Simulation summary

Formula; Space group; expt.; Functional; Remark; Result
Mn4RbS8; R-3m, #166; -; r2SCAN; -; "E above hull 0.0 meV/atom; atomization energy per atom 3.80 eV atom⁻¹; N(E_F) 0.27 per eV per atom; unrenormalised electronic heat capacity coefficient 8.2 mJ/(mol K²); density ρ 2.83 g/cm^3"
Cu10Sn3 alloyed with Pb at 1 of 6 Sn positions; -; -; r2SCAN; -; "relative formation volume -8.38 %; formation enthalpy 0.0366 eV/atom; ΔE vs. competing phases 0.0565 eV/atom"
ordered Ge0.5Si0.5; C2/m, #12; -; r2SCAN; -; "phonon entropy S_ph(50 K) 2.0 J/(mol K); phonon entropy S_ph(100 K) 7.1 J/(mol K); phonon entropy S_ph(200 K) 17.1 J/(mol K); phonon entropy S_ph(298 K) 25.1 J/(mol K); phonon entropy S_ph(600 K) 41.1 J/(mol K); phonon entropy S_ph(1000 K) 53.5 J/(mol K)"
LiCaUF8; I-4; -; harmonic phonons (r2SCAN+U, with PBEsol+U's Born charges); -; "r2SCAN+U vibrational entropy S_vib at 298 K 273 J/(mol K); C_V at 298 K (harmonic, r²SCAN+U) 233 J/(mol K); wavenumber of the softest cell-doubling mode from r²SCAN+U (negative when imaginary) 27 cm⁻¹; r2SCAN+U top-to-bottom frequency ratio of the first phonon gap (1 if gapless) 1.02; highest Γ-point phonon frequency without LO-TO splitting (r2SCAN+U) 546 cm⁻¹; wavenumber of the largest imaginary mode at the r²SCAN+U level (written as negative, 0 if absent) 0 cm⁻¹"
B2Nb4SSn; P-6m2, #187; -; PBEsol+DMFT; -; Sommerfeld coefficient 8.144 mJ/(mol K²)
Gd2BiO2; I4/mmm; -; r2SCAN; -; "phonon entropy S_ph(50 K) 27.0 J/(mol K); phonon entropy S_ph(100 K) 64.0 J/(mol K); phonon entropy S_ph(200 K) 120.0 J/(mol K); phonon entropy S_ph(298 K) 161.0 J/(mol K); phonon entropy S_ph(600 K) 241.5 J/(mol K); phonon entropy S_ph(1000 K) 303.5 J/(mol K)"
orthorhombic Ag2CrO4; -; heat capacity 142.3 J/(mol K) (298.15 K, evaluated compilation); r2SCAN; -; "constant-volume heat capacity (Cv, 50 K) 51.8 J/(mol K); constant-volume heat capacity (Cv, 100 K) 85.4 J/(mol K); constant-volume heat capacity (Cv, 200 K) 120.4 J/(mol K); constant-volume heat capacity (Cv, 298 K) 138.6 J/(mol K); constant-volume heat capacity (Cv, 600 K) 161.7 J/(mol K); constant-volume heat capacity (Cv, 1000 K) 169.4 J/(mol K)"
BaAu2SbAs; P21/m; -; r2SCAN+rVV10; -; "E above hull 0.0 meV/atom; atomization energy per atom 3.81 eV atom⁻¹; N(E_F) 0.38 per eV per atom; unrenormalised electronic heat capacity coefficient 4.45 mJ/(mol K²); density ρ 9.87 g/cm^3; formation energy per atom including spin-orbit coupling -0.674 eV atom⁻¹"
C2Cr3N3Ta2; P3m1, #156; -; PBEsol+DMFT; -; Sommerfeld coefficient 8.08 mJ/(mol K²)
O3RuSr; Imma, #74; O3RuSr (Pnma): Sommerfeld coefficient 33 mJ/(mol K²); PBEsol+DMFT; -; Sommerfeld coefficient 37.980 mJ/(mol K²)
As4Pd5Sr2; Fmmm, #69; -; r2SCAN; -; "E above hull 106 meV/atom; atomization energy per atom 3.94 eV atom⁻¹; N(E_F) 0.40 per eV per atom; unrenormalised electronic heat capacity coefficient 10.4 mJ/(mol K²); density ρ 7.39 g/cm^3"
CrO6ScTe; P-31c, #163; -; r2SCAN+U; -; "constant-volume heat capacity (Cv, 50 K) 12.6 J/(mol K); constant-volume heat capacity (Cv, 100 K) 48.6 J/(mol K); constant-volume heat capacity (Cv, 200 K) 117.9 J/(mol K); constant-volume heat capacity (Cv, 298 K) 160.2 J/(mol K); constant-volume heat capacity (Cv, 600 K) 204.3 J/(mol K); constant-volume heat capacity (Cv, 1000 K) 216.9 J/(mol K)"
ScNi2Ga; P63/mmc; -; r2SCAN; -; "E above hull 19 meV/atom; atomization energy per atom 4.61 eV atom⁻¹; N(E_F) 0.71 per eV per atom; unrenormalised electronic heat capacity coefficient 6.72 mJ/(mol K²); density ρ 6.76 g/cm^3"
Bi2TaTi; C2/m, #12; -; PET-MAD, harmonic, at constant volume, on a structure that the potential relaxed and DFT didn't; -; constant-volume heat capacity C_V at 298 K (MLIP, harmonic approximation) 96.8 J/(mol K)
CuNi5Sb2; I4/mmm, #139; -; r2SCAN; -; "E above hull 81 meV/atom; atomization energy per atom 4.08 eV atom⁻¹; N(E_F) 0.76 per eV per atom; unrenormalised electronic heat capacity coefficient 14.32 mJ/(mol K²); density ρ 9.70 g/cm^3"
Ag14InSb; Amm2, #38; -; r2SCAN; -; "E above hull 57 meV/atom; atomization energy per atom 2.79 eV atom⁻¹; N(E_F) 0.25 per eV per atom; unrenormalised electronic heat capacity coefficient 9.3 mJ/(mol K²); density ρ 9.97 g/cm^3; formation energy per atom including spin-orbit coupling 0.026 eV atom⁻¹"
Au2GaTi; P4/mmm, #123; -; PBEsol+DMFT; -; Sommerfeld coefficient 13.840 mJ/(mol K²)
NbWMo2; Immm; -; r2SCAN; -; "E above hull 43 meV/atom; atomization energy per atom 6.48 eV atom⁻¹; N(E_F) 0.41 per eV per atom; unrenormalised electronic heat capacity coefficient 3.84 mJ/(mol K²); density ρ 11.99 g/cm^3; formation energy per atom including spin-orbit coupling -0.057 eV atom⁻¹"
Hf0.62Si0.27Zr0.11Ox glass; -; -; r2SCAN+rVV10; a learned potential made the glass; "vibrational entropy at 300 K 2.25 k_B per atom; ZPVE 77.1 meV/atom"
Ge3Y; Cmcm, #63; -; r2SCAN; -; "phonon entropy S_ph(50 K) 15.2 J/(mol K); phonon entropy S_ph(100 K) 52.0 J/(mol K); phonon entropy S_ph(200 K) 109.2 J/(mol K); phonon entropy S_ph(298 K) 146.4 J/(mol K); phonon entropy S_ph(600 K) 214.4 J/(mol K); phonon entropy S_ph(1000 K) 265.2 J/(mol K)"
PPtY; P-6m2, #187; -; r2SCAN; -; "E above hull 0.0 meV/atom; atomization energy per atom 5.91 eV atom⁻¹; N(E_F) 0.36 per eV per atom; unrenormalised electronic heat capacity coefficient 2.52 mJ/(mol K²); density ρ 9.16 g/cm^3; formation energy per atom including spin-orbit coupling -1.507 eV atom⁻¹"
Y4Ir13Si9; Pmmn; -; r2SCAN; -; "E above hull 0.0 meV/atom; atomization energy per atom 6.88 eV atom⁻¹; N(E_F) 0.35 per eV per atom; unrenormalised electronic heat capacity coefficient 21.6 mJ/(mol K²); density ρ 12.65 g/cm^3; formation energy per atom including spin-orbit coupling -1.047 eV atom⁻¹"
Al8LaSr3; R3m, #160; -; r2SCAN; -; "E above hull 14 meV/atom; atomization energy per atom 3.52 eV atom⁻¹; N(E_F) 0.40 per eV per atom; unrenormalised electronic heat capacity coefficient 11.3 mJ/(mol K²); density ρ 3.69 g/cm^3"
DyPtSi; Pnma, #62; -; r2SCAN; 4f levels left out; "E above hull 9 meV/atom; N(E_F) 0.41 per eV per atom; unrenormalised electronic heat capacity coefficient 2.91 mJ/(mol K²); density ρ 11.54 g/cm^3; formation energy per atom including spin-orbit coupling -1.280 eV atom⁻¹"